Simulation summary

KPd2Se3 (space group R-3m); optB86b-vdW; formation energy per atom: -0.59 eV/atom
C impurity in Al27Ga3In6N36; VASP (PBE+U); trap energy ET − EV: 1.395 eV; log₁₀ Cp: -10.9 cm³/s; deep-level transient spectroscopy (DLTS) peak temperature: 760 K; radiative electron trapping coefficient: 0.310 10⁻¹³ cm³/s
zincblende zinc(II) selenide (space group F-43m); HSE06; theoretical VBM–CBM gap: 2.52 eV; vs experimental value: band gap 2.7 eV (bulk)
D022 Ni3V (space group I4/mmm); r²SCAN; net magnetic moment μ: 0.00 μB per atom
AuRu (space group P-6m2); PET-MAD-S 1.6 (machine-learned potential); lowest optical phonon frequency at Γ (imaginary shown as negative): 85.41 cm^-1
CaWO4 (space group I41/amd); PBEsol; shear modulus (VRH average): 27.01 GPa; isotropic Young's modulus in the Voigt–Reuss–Hill (VRH) scheme: 72.73 GPa; elastic stiffness constant C11: 150.4 GPa; elastic stiffness constant C12: 36.69 GPa; elastic stiffness constant C13: 47.13 GPa; vs experimental value: CaWO4 (I41/a): Young's modulus 96 GPa; CaWO4 (tetragonal, I41/a): shear modulus 37.41 GPa (293 K, Hill average of measured adiabatic single-crystal elastic constants)
ZnNi2Co2 (space group I4/mmm); PBEsol; maximum atomic magnetic moment μ_max: 1.69 Bohr magnetons; net magnetization: 0.00 T; magnitude of the spin polarisation of the Fermi-level density of states: 0.0 %; energy advantage of parallel spin alignment over the best alternative arrangement: -5 meV per magnetic atom
BaIn2 (space group Imma); r²SCAN; 300 K resistivity of 8-nm-wide square nanowires calculated with the r²SCAN functional: 69.4 uOhm cm
niobium dicarbide (space group P6/mmm); r²SCAN; average volume per atom: 9.1 Å3/atom
rutile (titania); HSE06; theoretical VBM–CBM gap: 3.44 eV; vs experimental value: band gap 3.0 eV (rutile, bulk)
thortveitite-type cadmium pyroarsenate, uniaxial [001] strain of -3.6%; HSE06@PBE; theoretical minimum direct band gap: 3.892 eV
rocksalt barium telluride; PW91; average volume per atom: 44.0 Å3/atom; vs experimental value: volume 42.62 Å³/atom (diffraction)
ordered SnS1.8Se0.2 (space group Cm), sheet, number of layers: 2; PBE+D3(BJ); cleavage energy Ecl: 0.35 J/m²
Sn2Cu5S7 (space group C2); r²SCAN; mass per unit volume: 4.74 g/cm3; energy relative to competing phases: 2 meV atom⁻¹; E_coh: 3.77 eV/atom; DOS(EF): 0.37 per eV per atom
SnTi3Ba4O12 (space group P6_3mc); r2SCAN+rVV10; mass per unit volume: 6.25 g/cm3; energy relative to competing phases: 8 meV atom⁻¹; E_coh: 6.32 eV/atom
Mn3Rb4Cl12 (space group Cmmm); PBE; formation energy per atom: -1.50 eV/atom
AuMo (space group Pm-3m); PBEsol; mass per unit volume: 14.97 g/cm3; avg. NN distance rNN: 2.764 Å; average bond length from Mo to its 8 closest atoms: 2.764 Å; average bond length from Au to its 8 closest atoms: 2.764 Å
ordered W0.5Mo0.5 (space group P4/nmm); r²SCAN; room-temperature resistivity: 6.4 uOhm cm
HfNBr (space group Pmmn); vdW-DF3-opt2; net magnetic moment μ: 0.00 μB per atom
ScNbNi2P2 (space group P21/m); r²SCAN; formation energy per atom: -1.08 eV/atom
Co2O5P (space group I4_1/amd); r²SCAN; mass per unit volume: 4.43 g/cm3; energy relative to competing phases: 22 meV atom⁻¹; E_coh: 5.13 eV/atom; DOS(EF): 0.15 per eV per atom
AuMgSb (space group P4/nmm); r2SCAN+rVV10; formation energy per atom: -0.28 eV/atom
zirconium disilicide (space group Fddd); PBEsol; λe-ph: 0.356; electronic mean free path at T = 300 K: 10.54 nm
zincblende indium(III) phosphide (space group F-43m), biaxial ε∥ = +1.5%, (001) plane; PBEsol (remark: without LO-TO splitting); highest optical phonon frequency at Γ: 291 cm^-1; vs experimental value: unstrained InP (zinc blende (B3), F-43m): highest zone-centre phonon 306.9 cm⁻¹ (confocal micro-Raman)